Simulation summary

GGA-PBEsol gives Ta₃Nb₃Zn₂ (R32, No. 155) (1/1 superlattice) a V/N of 16.7 Å^3/atom.
HISS+SOC predicts that InAlP2 (I-42d) (+3% biaxial strain in the (001) plane) has a V/N of 23.2 Å^3/atom.
r²SCAN gives SrPtZnAl₂ (I4mm, No. 107) a V/N of 20.3 Å^3/atom.
r²SCAN predicts that Sr2Rh4ZnAs3 (P-4m2) has a V/N of 18.5 Å^3/atom.
r²SCAN predicts that Zr2WCo3 (R-3m) has a V/N of 15.1 Å^3/atom.
GGA-PBEsol gives HgZn₄STe₄ (R3m, No. 160) (uniaxial strain ∥ [11̄00]: +0.5%) a V/N of 27.4 Å^3/atom.
PET-MAD-S 1.6 (machine-learned potential) gives MoAsP (Pca2₁, No. 29) a V/N of 16.1 Å^3/atom.
PET-OMAD-S (machine-learned potential) predicts that Zn₂SiO₄ (I4̄2d, No. 122) (external pressure of 6 GPa) has a V/N of 10.9 Å^3/atom. Experimentally, Zn2SiO4 (R-3) at ambient pressure has a volume of 12.52 Å³/atom (diffraction).
r2SCAN+rVV10 predicts that Cs3As (P63cm) has a V/N of 45.4 Å^3/atom. In the lab, it shows a volume of 46.77 Å³/atom (293 K, diffraction).
r2SCAN+rVV10 predicts that Li3YBr4Cl2 (C2) has a V/N of 24.2 Å^3/atom.
r2SCAN+rVV10 gives Na5SbS4Cl2 (Amm2) a V/N of 25.2 Å^3/atom.
r2SCAN+rVV10 gives TiCdAl₃₈Sb₄₀ (P4̄, No. 81) a V/N of 29.4 Å^3/atom.